compound; symmetry; case; theory; result; experiment
marcasite-type ruthenium diarsenide; -; -; GW (G₀W₀@PBEsol); calculated band gap 0.78 eV; band gap 0.69 eV (powder, temperature-dependent resistivity)
BiSbTe3; P2/m; sheet, 2 layers; HSE06@PBE; calculated band gap 0.84 eV; -
Na6Ru3O10; P1; -; r²SCAN; "largest atomic moment 1.38 μB; magnetisation 0.00 T; lead of parallel spins over the best other order -40.5 meV per magnetic atom"; -
ordered Hf0.5Zr0.5O2; P21/c; -; PBEsol; calculated band gap 3.61 eV; -
L11 PtCu; R-3m; -; r²SCAN; phonon-limited resistivity at 300 K 3.3 μΩ cm; -
CaSnTe2; Pm; -; r2SCAN+rVV10; formation energy -1.09 eV/atom; -
LiLuTe2; P-3m1; -; HSE06; calculated least direct gap 1.81 eV; -
delafossite YCuO2; R-3m; temperature: 300; r²SCAN; "lattice thermal conductivity in its best direction at 300 K by the Boltzmann equation in r2SCAN 23.26 W/(m K); mean lattice thermal conductivity with one isotope of each element at 300 K by the Boltzmann equation in r2SCAN 20.28 W/(m K); share of the heat-carrying phonons' scattering that is by four-phonon collisions at 300 K by the Boltzmann equation in r2SCAN 17 %; free path beyond which half of the heat is carried at 300 K by the Boltzmann equation in r2SCAN 132.5 nm"; -